Task: estimate the HSE06 with r²SCAN's spin-orbit shift result for WSSe on SnS2.
Answer: calculated lower sheet's gap 2.46 eV and calculated upper sheet's gap 1.90 eV

Task: estimate the MACE-MPA-0 (machine-learned potential) result for V7Ni in I4/mmm.
Answer: energy of formation -0.04 eV per atom

Task: estimate the hybrid DFT (HSE06) result for a tellurium substitutional on scandium (Te_Sc) in zircon-type scandium vanadate (1 out of 8).
Answer: calculated widest gap near the Fermi level 2.538 eV, calculated gap between filled and empty levels 2.538 eV, net spin moment of the cell 1 μB and largest spin moment on one atom 0.736 μB
Experimentally, undoped ScVO4 (I41/amd) has an optical gap of 3.49 eV (77 K, lowest band of the luminescence excitation spectrum).

Q: What does DFT-PBEsol give for cadmium sulfide in R3m (at a pressure of 6 GPa)?
A: The hole mass (harmonic mean over directions) is 0.333 m_e.
Measurements on CdS (wurtzite, P63mc) at ambient pressure find a hole mass of 0.8 m_e.

Task: estimate the DFT (r2SCAN) result for Y8CoAu2 in C2/m.
Answer: mean Bader charge (Y) 1.15 e, mean Bader charge (Co) -3.12 e and mean Bader charge (Au) -3.04 e

Q: What does r²SCAN+rVV10 give for ZrSnSe3 in C2/m?
A: The electron mass (along b) is 0.36 m_e, the electron mass (normal to the bc plane) is 0.58 m_e and the electron mass (along c) is 1.3 m_e.

Task: estimate the DFT (r2SCAN) result for MnPd11 in Immm.
Answer: calculated band gap 0.00 eV

Task: estimate the DFT-PBEsol result for chalcopyrite MgSnAs2.
Answer: shear modulus (Hill average) 21.47 GPa, Young's modulus (Hill average) 56.53 GPa, elastic constant C11 69.70 GPa, elastic constant C12 41.62 GPa, elastic constant C13 42.62 GPa and elastic constant C33 68.07 GPa

Task: estimate the hybrid DFT (HSE06) result for BaZnSnSi2 in I-4m2.
Answer: density of states within about 0.2 eV of the Fermi level 0.301 states/eV per atom

Task: estimate the vdW-DF2 result for ScRh2Si2 in I4/mmm.
Answer: lowest optical phonon at the zone centre (negative if imaginary) 109.5 cm⁻¹

Task: estimate the r²SCAN with HSE06 band edges result for C on N's site in YZn3N3 in P63/mmc (site 4f at 1/3 2/3 0.08, in equilibrium with the phases into which the crystal would decompose).
Answer: formation energy with Fermi level in mid gap 3.00 eV

Task: estimate the r²SCAN with spin–orbit coupling result for SrCrF4 in I4/mcm.
Answer: magnetic anisotropy constant -0.38 MJ/m³, magnetic anisotropy energy -0.21 meV per magnetic atom and spin magnetisation 0.53 T